Q: What does r²SCAN give for trigonal CuMnNaSe2 (P3m1, trigonal)?
A: The theoretical band-gap energy is 1.1 eV.

Task: estimate the HSE06 result for monoclinic thallium tetrafluoroaluminate (TlAlF4) (C2/c, monoclinic).
Answer: theoretical band-gap energy 5.5 eV

Q: What does GW (G0W0@PBE) give for antifluorite beryllium carbide (+0.8% [111] uniaxial strain)?
A: The theoretical band-gap energy is 1.9 eV.

Q: What does r²SCAN give for zincite (zinc oxide) (+2.4% (0001) biaxial strain)?
A: The theoretical band-gap energy is 1.2 eV.
When unstrained ZnO (P63mc) is measured, the band gap is 3.4 eV (0 K).

Task: estimate the HSE06 result for tetragonal lead titanate (P4mm, tetragonal) (+0.8% [001] uniaxial strain).
Answer: theoretical band-gap energy 3.2 eV

Q: What does HSE06 give for monoclinic Cr2NbO8W (Cm, monoclinic)?
A: The theoretical band-gap energy is 1.4 eV.

Task: estimate the r²SCAN result for LiTi5N6 (C2/m).
Answer: theoretical band-gap energy 0.0 eV

Task: estimate the HSE06 result for tetragonal F5KMgSr (P4/nmm, tetragonal).
Answer: theoretical band-gap energy 8.6 eV

Q: What does GGA-PBEsol give for a sheet of Si3C5 (-0.8% biaxial strain in its plane)?
A: The theoretical band-gap energy is 0.4 eV.

Task: estimate the r²SCAN+U result for rhombohedral Cr5O12 (R-3, rhombohedral).
Answer: theoretical band-gap energy 1.9 eV

Q: What does r²SCAN give for 9R-barium metasilicate?
A: The theoretical band-gap energy is 4.3 eV.

Q: What does r²SCAN give for tetragonal BeCN2 (P-4m2, tetragonal)?
A: The theoretical band-gap energy is 3.3 eV.

Q: What does r²SCAN give for orthorhombic B2C2Mg (Pbcn, orthorhombic)?
A: The theoretical band-gap energy is 1.2 eV.

Task: estimate the HSE06 result for triclinic Al2O7Si2 (P-1, triclinic).
Answer: theoretical band-gap energy 7.0 eV

Q: What does HSE06 give for double perovskite Ba2BiO6Y (Fm-3m, cubic)?
A: The theoretical band-gap energy is 3.9 eV.

Task: estimate the HSE06 result for a (110) film of BN (about 8 Å thick).
Answer: theoretical band-gap energy 3.9 eV

Task: estimate the r²SCAN+D4 result for C2H5S2Cl9 (P1).
Answer: theoretical band-gap energy 3.0 eV

Q: What does HSE06 give for rhombohedral ordered Hg0.4Mg0.6S0.8Se0.2 (R3m, rhombohedral)?
A: The theoretical band-gap energy is 1.1 eV.

Q: What does r²SCAN+rVV10 give for AlGePo (R-3m)?
A: The theoretical band-gap energy is 0.3 eV.

Q: What does r²SCAN+rVV10 give for Ca2GeSbBr5 (P3m1)?
A: The theoretical band-gap energy is 1.3 eV.

Q: What does r²SCAN give for monoclinic I2MgO7 (C2, monoclinic)?
A: The theoretical band-gap energy is 1.5 eV.

Q: What does HSE06@PBE give for cubic ordered K0.75Li1.25S (P-43m, cubic)?
A: The theoretical band-gap energy is 3.8 eV.

Task: estimate the GW (G0W0@PBE) result for rocksalt strontium sulfide (+4.5% biaxial strain in (111), no Poisson relaxation).
Answer: theoretical band-gap energy 4.1 eV
Measurements on unstrained SrS (face-centred cubic, Fm-3m) find a band gap of 4.3 eV.

Q: What does HSE06@PBE give for alpha-quartz SiO2 (P3221)?
A: The theoretical band-gap energy is 7.7 eV.
Measurements on it find a band gap of 9.0 eV (quartz, approximate).

Q: What does GW (G0W0@r²SCAN) give for rhombohedral ordered Mg0.4Zn0.6Se (R3m, rhombohedral) (start: r²SCAN)?
A: The theoretical band-gap energy is 3.0 eV.

Task: estimate the r²SCAN result for hexagonal BrIn3La5 (P6_3/mcm, hexagonal).
Answer: theoretical band-gap energy 0.0 eV

Q: What does HSE06 give for wulfenite (lead molybdate) (I4_1/a, tetragonal)?
A: The theoretical band-gap energy is 3.7 eV.

Task: estimate the r²SCAN+U result for monoclinic MnO6U2 (C2/m, monoclinic).
Answer: theoretical band-gap energy 0.3 eV

Task: estimate the HSE06+D3 result for LaI3 (Cmcm).
Answer: theoretical band-gap energy 2.4 eV
As measured, LaI3 (Cmcm) has a band gap of 3.3 eV.

Q: What does GW (G0W0@PBEsol) give for fluorite cadmium fluoride (Fm-3m, cubic) (using the CaF2 cell parameters)?
A: The theoretical band-gap energy is 5.3 eV.
In the lab, unstrained CdF2 (Fm-3m) shows a band gap of 8.0 eV (approximate).

Task: estimate the HSE06 result for cubic perovskite CsF3Yb (Pm-3m, cubic).
Answer: theoretical band-gap energy 1.8 eV

Task: estimate the LDA result for Sc2AlN3 (I4/mmm) (+4.5% uniaxial strain along [001]).
Answer: theoretical band-gap energy 0.2 eV